DFT results

PET-OMat-S (machine-learned potential) predicts that WPt₂Cu (P4/mmm) has a bulk modulus B of 213 GPa.
DFT (r2SCAN) gives CuSi₂BS₆ (I-42d) a bulk modulus B of 60 GPa.
DFT (LDA) gives CuPtSb (F-43m) a bulk modulus B of 146 GPa.
DFT (r2SCAN) gives Ti₆Ir₅Pd (C2/m) a bulk modulus B of 228 GPa.
r²SCAN+U predicts that MnCr2SnO6 (R3) has a bulk modulus B of 198 GPa.
DFT (r2SCAN) gives Pd₃Zn₃Si (R-3m) a bulk modulus B of 142 GPa.
r²SCAN+rVV10 predicts that Zn5Te4S (Imm2) has a bulk modulus B of 56 GPa.
r²SCANh gives Li₂B₄O₇ (I4₁cd) a bulk modulus B of 42 GPa.
DFT (r2SCAN) predicts that Mg₃Ca (Fm-3m) has a bulk modulus B of 32 GPa.
DFT-PBEsol predicts that ScZr₄Al (Cmmm) has a bulk modulus B of 91 GPa.
DFT (r2SCAN) gives Ti₂WGa (P4/mmm) a bulk modulus B of 160 GPa.
DFT (r2SCAN) predicts that AuGaSTe (Cc) has a bulk modulus B of 27 GPa.
r²SCAN+rVV10 gives C₁₅H₁₄O₂ (P-1) a bulk modulus B of 12 GPa.
r²SCAN+U predicts that CrNbO₄ (C2/m) has a bulk modulus B of 179 GPa. When CrNbO4 (alloy, P42/mnm) is measured, the bulk modulus is 180 GPa.
DFT (r2SCAN) gives La5ZnIn4 (P4/mmm) a bulk modulus B of 49 GPa.
PET-MAD-S 1.6 (machine-learned potential) gives YScCSe (P6₃mc) a bulk modulus B of 100 GPa.
DFT (r2SCAN) gives BaCa2Ag2Sn2 (R-3m) a bulk modulus B of 39 GPa.
r²SCAN+rVV10 gives NaTlBr4 (P212121) a bulk modulus B of 15 GPa.
PET-OMAD-S (machine-learned potential) gives alpha-MgSO₄ (under 2.5 GPa pressure) a bulk modulus B of 82 GPa. In the lab, MgSO4 (Cmcm) shows a bulk modulus of 64.11 GPa (neutron powder diffraction to 6.4 GPa at room temperature).
DFT (r2SCAN) predicts that BaCd₂Ge₂ (I4/mmm) has a bulk modulus B of 52 GPa.
r²SCAN+rVV10 predicts that PbBiHfO₄Cl (P2₁/c) has a bulk modulus B of 57 GPa.
GFN1-xTB (tight binding) gives TiIr₇ (Fm-3m) a bulk modulus B of 192 GPa.
DFT (r2SCAN) gives LaCu₂Zn₃ (P6/mmm) a bulk modulus B of 93 GPa.
DFT (r2SCAN) predicts that LiPd2P (Fm-3m) has a bulk modulus B of 136 GPa.
DFT (r2SCAN) gives Nb₃C₄ (Immm) (in the unit cell of Nb₃B₄) a bulk modulus B of 270 GPa.
r²SCAN+rVV10 gives C₁₄H₂₄AuKN₂O₆S₂ (P-1) a bulk modulus B of 12 GPa.
r²SCAN+U predicts that Sr₂La₂Cu₃FeO₁₀ (Pbam) has a bulk modulus B of 146 GPa.
DFT-PBEsol gives NbAuIn (P6₃/mmc) a bulk modulus B of 156 GPa.
DFT (r2SCAN) gives Mg₃MnCoNi (F-43m) a bulk modulus B of 67 GPa.
r²SCAN+rVV10 predicts that Ca2ZnBiAs (P21/m) has a bulk modulus B of 35 GPa.
DFT (r2SCAN) gives Hf2TaGa2 (P4/mbm) a bulk modulus B of 147 GPa.
MACE-MPA-0 (machine-learned potential) gives Cr₃Pt₇ (C2/m) a bulk modulus B of 218 GPa.